NaGaCr2O4 (P-3m1) was studied in r2SCAN+U, where its atomic volume equals 11 Å³ per atom.
Within DFT-HSE06, AgCuIn2Se4 (I-4) (P = 4 GPa) is found to have an atomic volume of 25 Å³ per atom.
ordered Pd2In0.5Ga0.5Al2 (C2/m) (P = 3 GPa) was studied in DFT-r2SCAN, where its atomic volume equals 16 Å³ per atom.
Within r2SCAN+rVV10, HfW3Cl10 (C2/m) is found to have an atomic volume of 27 Å³ per atom.
Within DFT-r2SCAN, CaPdSi2 (Cmcm) is found to have an atomic volume of 19 Å³ per atom.
Mg3Pt2Ga (Fd-3m) was studied in DFT-r2SCAN, where its atomic volume equals 17 Å³ per atom.
Within DFT-PBEsol, TiVB4 (P6/mmm) (m/n superlattice, m = 2, n = 2) is found to have an atomic volume of 8 Å³ per atom.
YTc2 (Fd-3m) was studied in DFT-r2SCAN, where its atomic volume equals 18 Å³ per atom. In the lab, YTc2 (P63/mmc) shows a volume of 18.43 Å³/atom (diffraction).
Sr3SSe2 (P-3m1) was studied in DFT-PBEsol, where its atomic volume equals 29 Å³ per atom.
Co3NbO8 (Cc) was studied in r2SCAN+U, where its atomic volume equals 10 Å³ per atom.
GaNb3N6 (P1) was studied in DFT-r2SCAN, where its atomic volume equals 13 Å³ per atom.
Within r2SCAN+rVV10, Nb4MoSe10 (R3m) is found to have an atomic volume of 22 Å³ per atom.
Mg6BiSbN (F-43m) (+3% (001) biaxial strain) was studied in DFT-r2SCAN, where its atomic volume equals 20 Å³ per atom.
Na3Y2US6 (C2/m) was studied in DFT-r2SCAN, where its atomic volume equals 23 Å³ per atom.
Within r2SCAN+rVV10, Pb6WO6(BO3)2 (Cmcm) is found to have an atomic volume of 16 Å³ per atom.
Within DFT-r2SCAN, Sr2Pd2Au15 (R-3m) is found to have an atomic volume of 20 Å³ per atom.
V2IrPt5 (Amm2) was studied in DFT-r2SCAN, where its atomic volume equals 15 Å³ per atom.
Within MACE-MPA-0 (machine-learned potential), Ta4GaC2As (P-6m2) is found to have an atomic volume of 14 Å³ per atom.
Hf4P (Pm-3m) was studied in DFT-HSE06, where its atomic volume equals 23 Å³ per atom.
Within DFT-r2SCAN, Ti2FeGe2 (C2/m) is found to have an atomic volume of 15 Å³ per atom.
Within r2SCANh, D022 TaPd3 is found to have an atomic volume of 15 Å³ per atom. Experiment gives it a volume of 15.01 Å³/atom (diffraction).
In2Cu3SnSb3 (Cm) (-1.5% uniaxial deformation along [010]) was studied in DFT-r2SCAN, where its atomic volume equals 22 Å³ per atom.
Ba8Mg2Au (C2/m) was studied in DFT-r2SCAN, where its atomic volume equals 48 Å³ per atom.
Within r2SCAN+rVV10, Ag2HgGeSe2S2 (C2) is found to have an atomic volume of 24 Å³ per atom.
Within DFT-r2SCAN, YGa3 (R-3m) is found to have an atomic volume of 19 Å³ per atom.
Co2WAl (P4/mmm) was studied in MS-PBEl, where its atomic volume equals 12 Å³ per atom.
Within DFT-r2SCAN, SrYGa (Cmcm) is found to have an atomic volume of 34 Å³ per atom.
KYIn2Cl6 (R3) (R3 order with 40% unlike pairs) was studied in PET-MAD-S 1.6 (machine-learned potential), where its atomic volume equals 31 Å³ per atom.
Within r2SCAN+rVV10, C8H14Cu2N6O5 (C2/c) is found to have an atomic volume of 9 Å³ per atom.
Within N12, In2Ga5PSb6 (R3m) is found to have an atomic volume of 29 Å³ per atom.
Within DFT-r2SCAN, Ho3MgBi5 (P63/mcm) is found to have an atomic volume of 28 Å³ per atom.
Within PET-OMat-S (machine-learned potential), VNi2 (I4/mmm) is found to have an atomic volume of 12 Å³ per atom. Experiment gives VNi2 (Immm) a volume of 11.57 Å³/atom (diffraction).